## KInPu2Cl8 (P2/m)
r²SCAN+rVV10 results
nearest neighbours (Pu–Cl): 2.84 Å
nearest neighbours (K–Cl): 3.14 Å
nearest neighbours (In–Cl): 3.16 Å

## La2MgNiO6 (C2/m, #12)
HSE06 results
electronic permittivity: 5.33
refractive index: 2.31
birefringence: 0.022
reflectance below the gap: 0.157
electronic polarisability: 16.1 Å³ per formula unit

## amorphous Al2O3–crystalline Mo3W interface, with 4.5 interfacial O atoms per nm²
r²SCAN results
remark: a learned potential made the glass; this method failed its lab check
effective work function: 4.547 eV

## Ti2VC2 (C2/m, #12)
r²SCAN results
field gradient Vzz (V): -9.50 ×10²¹ V/m²
field gradient's asymmetry (V): 0.80
quadrupole coupling size (V): 11.9 MHz
highest NQR line (V): 2.38 MHz

## CsTlFe2Cl6 (C2/c, #15)
r²SCAN+U+rVV10 results
mean spins with what they induce (Fe): 4 μB

## Cu2AsTe4 (P-42m, #111)
r²SCAN+rVV10 results
plasma frequency: 2.90 eV
rms Fermi velocity: 4.11 ×10⁵ m/s
resistivity times mean free path: 24.8 ×10⁻¹⁶ Ω m²
lowest plasma frequency: 2.61 eV
highest plasma frequency: 3.04 eV
resistivity times mean free path along best axis: 23.3 ×10⁻¹⁶ Ω m²

## Ge2S5 (C2/m)
r²SCAN results
calculated band gap: 1.39 eV

## strontium metasilicate (P-1, #2)
an estimate of Ce³⁺'s light (PBEsol ΔSCF and a learned potential's force constants, scaled to measurement) results
estimated energy of Ce³⁺'s 5d-4f emission: 3.52 eV

## Li2TiF6 (P42/mnm)
mBJ results
calculated widest gap near the Fermi level: 5.971 eV
calculated gap between filled and empty levels: 5.971 eV

## B3N3H3Br3 (Pnma, #62)
r²SCAN+rVV10 results
electrons per atom (filled shells, Br 4p): 5.2
band centre from the valence band top (filled shells, Br 4p): -1.35 eV

## RbGaH (R-3m, #166)
MACE-MPA-0 (machine-learned potential) results
remark: doubtful: it relaxed to a cell whose proportions differ from the given one's by over 8%
volume: 24.8 Å³ per atom

## Mn(SO4)F (C2/c)
HSE06 results
electronic permittivity: 3.24
refractive index: 1.80
birefringence: 0.346
reflectance below the gap: 0.082
electronic polarisability: 8.44 Å³ per formula unit

## AgCuPu2O8 (P-1, #2)
r²SCAN results
energy above hull: 97 meV/atom
cohesive energy: 4.87 eV/atom
density: 8.45 g/cm³
formation energy with spin-orbit coupling: -1.940 eV/atom

## CaLaGe2 (Amm2, #38)
r²SCAN results
bulk modulus: 60 GPa

## Mg2Ga2Al (P4/mbm, #127)
r²SCAN results
width of hyperbolic range: 0.00 eV
mean interband ε2 from 800 to 2500 nm: 36

## chromium arsenate (Imma, #74)
r²SCAN+U results
elastic constant (C11): 181 GPa
elastic constant (C12): 45.1 GPa
elastic constant (C13): 44.1 GPa
elastic constant (C22): 240 GPa
elastic constant (C23): 52.0 GPa
elastic constant (C33): 236 GPa

## Ta6NbPd (Cmmm, #65)
r²SCAN results
states at Fermi level with spin-orbit coupling: 0.82 per eV per atom

## Pb2CdO2Br2 (C2/m, #12)
r²SCAN+rVV10 results
formation energy: -1.27 eV per atom

## Sc4Mg3Cu (P4/mmm)
PBEsol with the coupling to phonons results
Sommerfeld coefficient γ: 27.41 mJ/(mol K²)

## C3H10CdCl2O2S (Pna21)
HSE06 results
calculated least direct gap: 5.68 eV
calculated band gap with spin-orbit coupling: 5.68 eV

## Zr6NbPd5 (Immm, #71)
r²SCAN results
field gradient Vzz (Nb): -0.57 ×10²¹ V/m²
field gradient's asymmetry (Nb): 0.24
quadrupole coupling size (Nb): 4.37 MHz
highest NQR line (Nb): 0.726 MHz

## Ca3In2Br8 (C2/m, #12)
r²SCAN+rVV10 results
energy above hull: 40 meV/atom
cohesive energy: 3.61 eV/atom
density: 3.52 g/cm³

## CuAsTeSe (R3m)
r²SCAN+rVV10 shifted to the HSE06 gap results
calculated onset above band gap: 0.27 eV
onset of direct absorption at 10 per μm: 1.07 eV
direct absorption at 589 nm: 52 per μm
efficiency of an ideal solar cell 0.5 μm thick by direct absorption: 16.0 %

## orthorhombic barium orthosilicate, hydrogen at an interstitial site, Δμ at the growth limit of lowest defect ΔH_f
r²SCAN with HSE06 band edges results
formation energy with Fermi level at valence band top (charge +1): -1.97 eV
formation energy with Fermi level at valence band top (charge -1): 6.51 eV

## LaIr2GaSi (I4mm, #107)
r²SCAN results
field gradient Vzz (La): -13.2 ×10²¹ V/m²
field gradient's asymmetry (La): 0.00
quadrupole coupling size (La): 66.0 MHz
highest NQR line (La): 14.1 MHz
field gradient Vzz (Ga): 1.30 ×10²¹ V/m²
field gradient's asymmetry (Ga): 0.00

## HfNbCr4 (F-43m, #216)
MACE-MPA-0 (machine-learned potential) results
shear modulus (Hill average): 69.09 GPa
Young's modulus (Hill average): 186.0 GPa
elastic constant C11: 275.5 GPa
elastic constant C12: 164.5 GPa
elastic constant C44: 79.99 GPa
Poisson's ratio (Hill average): 0.346

## Li2Pt3B (P4_332, #212)
r²SCAN results
states at the Fermi level per eV per atom of its element (Pt 5d): 0.30
states at the Fermi level per eV per atom of its element (B 2p): 0.40

## BaPF (P222_1, #17)
r²SCAN results
volume: 25.2 Å³ per atom

## Ca2MnBr6 (P-31m)
r²SCAN+U+rVV10 shifted to the HSE06 gap results
onset of direct absorption at 1 per μm: 5.31 eV
calculated onset above band gap: 0.23 eV
onset of direct absorption at 10 per μm: 5.82 eV
direct absorption at 589 nm: 0.00 per μm
efficiency of an ideal solar cell 0.5 μm thick by direct absorption: 0.0 %

## α-Al4SiC4
r²SCAN results
energy above hull: 51 meV/atom
cohesive energy: 5.69 eV/atom
density: 3.03 g/cm³
lab value: density 3.03 g/cm³ (hexagonal)

## CaRhZn (Pnma, #62)
r²SCAN results
width of hyperbolic range: 0.00 eV
mean interband ε2 from 800 to 2500 nm: 30

## Cs4F3Br (Pmmm, #47)
SevenNet-l3i5 (machine-learned potential) results
volume: 35.1 Å³ per atom